Simulation summary

crystal  space group  system  measured  functional  remark  result
ZnO/Cd0.25Zn0.75O on Cd0.125Zn0.875O(10−10)  -  -  -  HSE06+SOC  this method failed a lab check: barrier for holes  hole barrier from the first layer into the second -0.006 eV
Cd7 Gd1 Ge1 Se8 Te7 Zn8  R3m  -  -  r²SCAN+rVV10  -  density 5.64 g/cm³; energy above competing phases 114 meV/atom; cohesive energy 2.82 eV/atom
Cu5 Mg4 Sc1  P4/mmm  -  -  r2SCAN  -  plasma frequency 6.46 eV; rms Fermi velocity 8.20 ×10⁵ m/s; resistivity times mean free path 10.1 ×10⁻¹⁶ Ω m²; lowest plasma frequency 5.95 eV; highest plasma frequency 6.70 eV; resistivity times mean free path along best axis 9.29 ×10⁻¹⁶ Ω m²
O5 V2  Fdd2  neutral H_i center, 28 atoms per supercell  -  PBEsol  -  net spin moment of the cell 1 μB; largest spin moment on one atom 0.434 μB
InTaVO6  C2/c  -  -  r²SCAN+U  -  elastic constant (C44) 61.4 GPa; elastic constant (C55) 83.5 GPa; elastic constant (C66) 105 GPa; elastic constant (C15) -8.2 GPa; elastic constant (C25) 2.4 GPa; elastic constant (C35) 0.9 GPa
Ag1 In2 Sb1 Te2  I-4m2  -  -  HSE06  -  calculated band gap 0.50 eV
As6 Ga4 In3 P1  Cm  Zn_Ga center (site 3 of 4), 1/12 substitution  -  optB88-vdW  doubtful: it includes the strain energy of another functional's geometry  substitution energy 0.54 eV
åkermanite (Ca2MgSi2O7)  -  -  volume 12.81 Å³/atom (300 K, diffraction)  PBE  -  volume 13.1 Å³/atom
Ge1 Sc4 Se3  I4/mmm  -  -  r2SCAN  -  electron phonon coupling lambda 0.30; three lowest branches share of lambda 12 %; superconducting temperature 0.00 K; superconducting temperature anisotropic 0.00 K; Sommerfeld coefficient with phonon enhancement 10 mJ/(K² mol of formula units); states of both spins at Fermi level 0.41 per eV per atom
Pt1 Zn2 Zr1  Cmcm  -  -  r2SCAN  -  states at the Fermi level 0.60 per eV per atom
Cd1 Se3 Zn2  Cc  -  -  r²SCAN+rVV10  -  hole mass (at 18° from the normal to the ab plane) 0.61 m_e; hole mass (at 18° from a) 0.71 m_e; hole mass (along b) 0.86 m_e
Au1 Cu1 Sb1  F-43m  -  -  r2SCAN  -  permittivity at 633 nm (ε1) 4.4; permittivity at 633 nm (ε2) 26
Li5 Na1 Po2 Te1  Imm2  -  -  optB86b-vdW  doubtful: it includes the strain energy of another functional's geometry  formation energy -0.91 eV/atom
Au1 Cu1 Mn1  I4mm  -  -  r2SCAN  -  states at the Fermi level 0.27 per eV per atom
La6 Ni1 Zn5  Immm  -  -  r2SCAN  -  electrons per atom (filled shells, Zn 3d) 9.9; band centre from the Fermi level (filled shells, Zn 3d) -7.21 eV
Fm-3m Au(111)/P-1 Te3SeO8(001)  -  -  -  r²SCAN+rVV10  -  shortest distance across 2.74 Å; interface dipole 0.739 eV
Sc2Ga3  Fdd2  -  -  G0W0 from r²SCAN  -  lifetime of electrons at 2 eV by G0W0 4.8 fs; inelastic mean free path of electrons at 2 eV by G0W0 1.0 nm; inelastic mean free path of electrons at 5 eV by G0W0 0.3 nm; lifetime of holes at 2 eV by G0W0 4.5 fs; inelastic mean free path of holes at 2 eV by G0W0 1.9 nm
Ag4 Au4 Mg1  I4/mmm  -  -  r2SCAN  -  elastic constant (C11) 168 GPa; elastic constant (C12) 80.2 GPa; elastic constant (C13) 105 GPa; elastic constant (C33) 139 GPa; elastic constant (C44) 38.0 GPa; elastic constant (C66) 16.5 GPa
Ba2 Cu2 O3  C2/m  CB electrons  -  r²SCAN+SOC  -  Seebeck coefficient at 600 K (doping 1e+18 per cm³) -634 μV/K; Seebeck coefficient at 600 K (doping 1e+19 per cm³) -437 μV/K; Seebeck coefficient at 600 K (doping 1e+20 per cm³) -254 μV/K; Seebeck coefficient at 600 K (doping 1e+21 per cm³) -136 μV/K
NiPt  P1  -  -  r2SCAN  -  elastic constant (C44) 91.1 GPa; elastic constant (C55) 82.8 GPa; elastic constant (C66) 81.3 GPa; elastic constant (C14) 8.9 GPa; elastic constant (C15) 21.5 GPa; elastic constant (C16) -5.6 GPa
S3 Sn1 Ti1  Pnma  -  -  HSE06  -  calculated least direct gap 0.84 eV; calculated band gap with spin-orbit coupling 0.82 eV; calculated least direct gap with spin-orbit coupling 0.84 eV
Au1 In1 Pd2  P4/mmm  -  -  PBEsol  doubtful  mean Fermi velocity 8.208 10⁵ m/s
MnC6H2O4N2·2H2O  P-1  -  -  r²SCAN+rVV10  -  elastic constant (C45) -8.3 GPa; elastic constant (C46) -3.8 GPa; elastic constant (C56) 8.1 GPa
Ba1 S3 Ta1  Pnma  -  -  r2SCAN  -  formation energy -1.69 eV/atom
NbAu4Zn  P4/mmm  -  -  r2SCAN  -  interband ε2 (0.5 eV) 82; interband ε2 (0.75 eV) 45; interband ε2 (1 eV) 40; interband ε2 (1.25 eV) 31; interband ε2 (1.5 eV) 18; interband ε2 (2 eV) 11
Co2 Fe1 Ga1  P4/mmm  -  -  r2SCAN  metallic, and in good metals electrons carry most of the heat  electronic thermal conductivity by Wiedemann Franz at 300 K (PBEsol) 67 W/(m K); bulk over shear modulus 1.77; longitudinal sound speed 6.11 km/s; transverse sound speed 3.47 km/s; mean sound speed 3.86 km/s; Debye temperature 507 K; minimum lattice thermal conductivity 1.4 W/(m K)
C1 N1  Pnnm  +0.5% uniaxial deformation along [010]  unstrained C1 N1 (Pbca): highest zone-centre phonon 2340 cm⁻¹ (20 K, Raman spectroscopy)  optB88-vdW  without LO-TO splitting  highest zone-center phonon 1302 cm-1
Cd1 Ge1 Yb1  P-62m  -  -  r²SCAN+SOC  The undoped crystal's own electrons and holes change the coefficient by 10 μV/K or more up to 10²¹ per cm³ at 300 K, up to 10²¹ at 600 K and up to 10²¹ at 900 K, and the second set's often at heavier doping and lower temperature too. Those values, of which some even have their sign reversed, hang on the overlap, and on giving electrons and holes the same relaxation time. r2SCAN can close a real gap  undoped conductivity over relaxation time (300 K) 17 ×10¹⁸ per Ω m s; undoped conductivity over relaxation time (600 K) 53 ×10¹⁸ per Ω m s; undoped conductivity over relaxation time (900 K) 86 ×10¹⁸ per Ω m s
Ba3 Cr2 O9 Pu1  P-3m1  -  -  r²SCAN+U  -  density 7.41 g/cm³
S2 Tl1 Y1  R-3m  -  -  r²SCAN+rVV10  -  volume 25.8 Å³/atom
Cd2 Ga1 Li1 S4  I-42m  -  -  B3LYP  -  calculated smallest direct gap 3.368 eV
LiThAlSi2  I-4m2  -  -  r2SCAN  -  absorption of a small sphere in water (400 to 700 nm) 14 μm²/μm³; absorption of a small sphere in water (700 to 1350 nm) 3.6 μm²/μm³